DFT results

| crystal | symmetry | case | functional | remark | result | experiment |
|---|---|---|---|---|---|---|
| RuTi on amorphous HfO2 | - | - | r²SCAN with HSE06 band edges | a learned potential made the glass; doubtful | E_F − E_v at the interface 4.02 eV | - |
| 4H-SiC | - | phosphorus–oxygen complex (P_{Si}–O_{i}) | HSE06 hybrid DFT | at or just beyond a band edge in HSE06 | E(2+/+) - E_VBM -0.02 eV; E_CBM - E(2+/+) 3.16 eV | - |
| RbCd7Tl3In3Sb13 | R3m | - | r²SCAN+rVV10 | - | V/N 32.8 Å^3/atom | - |
| BaYAgSe2S | Cmcm | at 600 K | r²SCAN+rVV10 | - | intragranular κ_lat along the a axis (grain size 100 nm) 1.3 W/(m K); lattice thermal conductivity κ_L of an individual 100 nm crystallite along the b axis 0.70 W/(m K); single-grain lattice thermal conductivity κ_l (c axis, 100 nm grain) 1.1 W/(m K) | - |
| LaSb | P6_3/mmc | - | r2SCAN meta-GGA | - | ΔH_f -1.28 eV atom⁻¹ | LaSb (Fm-3m): formation enthalpy -261.1 kJ/mol (300 K, direct-reaction isoperibol calorimetry) |
| Yb2O2(CN2) | P-3m1 | - | r2SCAN meta-GGA | - | energy above the hull (EAH) 0.0 meV per atom; cohesive energy 5.93 eV atom⁻¹; crystallographic density D_x 7.50 g/cm3; E_form (SOC) -2.119 eV atom⁻¹ | - |
| HgGa4As4S | R3m | T/K = 600 | r2SCAN meta-GGA | - | 50% quantile of the κ_L-weighted phonon frequency distribution 80 cm⁻¹; 90% quantile of the κ_L-weighted phonon frequency distribution 145 cm⁻¹ | - |
| Ba2PdP2 | C2/m | - | r²SCAN+rVV10 | - | modulus of rigidity 29.5 GPa; Young's modulus (Y) 75.8 GPa; Poisson coefficient 0.28; crystallographic density D_x 5.56 g/cm3; bulk modulus 58.1 GPa; universal elastic anisotropy index 0.26 | - |
| PtSi | P2_12_12_1 | - | DFT-LDA | - | crystallographic density D_x 12.63 g/cm3; formation energy ΔE_cp relative to the most competing phases -42 meV per atom; N(E_F) 0.23 per eV per atom | PtSi (orthorhombic, Pnma): density 12.4 g/cm³ (298 K) |
| R-3 ZnSnF6(01-12) on C2/c Nb2O5(100) | - | - | r²SCAN+rVV10 | - | work of separation per unit area 0.822 J/m²; d_min (film–substrate) 2.03 angstrom; interface dipole potential 1.51 eV | - |
| CoCrV4O12 | P1 | - | r²SCAN+U | - | energy above the hull (EAH) 49 meV per atom; crystallographic density D_x 3.56 g/cm3 | - |
| Sr3BeIn8I32 | P1 | - | HSE06 hybrid DFT | - | calculated VBM–CBM gap 2.47 eV | - |
| BaSi | Cmcm | n-type carriers | r²SCAN+SOC | The undoped crystal's own electrons and holes change the coefficient by 10 μV/K or more up to 10²¹ per cm³ at 300 K, up to 10²¹ at 600 K and up to 10²¹ at 900 K, and the second set's often at heavier doping and lower temperature too. Those values hang on the overlap, and on giving electrons and holes the same relaxation time. r2SCAN can close a real gap. HSE06 gives these bands no gap | S (900 K, doping 1e+18 cm⁻³) -7 uV/K; S (900 K, doping 1e+19 cm⁻³) -7 uV/K; S (900 K, doping 1e+20 cm⁻³) -10 uV/K; S (900 K, doping 1e+21 cm⁻³) -39 uV/K | - |
| cubic CdSe(110)/AgAlTe2(110), coincidence cell 3 | - | - | HSE06 hybrid DFT | this method missed its lab check | valence band offset E_v(film) − E_v(substrate) -0.80 eV; conduction band offset E_c(film) − E_c(substrate) -1.37 eV | - |
| Sr2Ni2Sb2N | P-1 | - | HSE06 hybrid DFT | - | calculated VBM–CBM gap 0.00 eV | - |
| TaRu2P | Pnma | - | r2SCAN meta-GGA | - | tantalum electric field gradient (V_zz) -12.8 ×10²¹ V/m²; Ta-site field-gradient asymmetry parameter 0.09; Ta quadrupolar coupling constant C_Q (absolute value) 985 MHz; Ta NQR frequency ν_NQR (highest line) 211 MHz; phosphorus electric field gradient (V_zz) 2.84 ×10²¹ V/m²; P-site field-gradient asymmetry parameter 0.83 | - |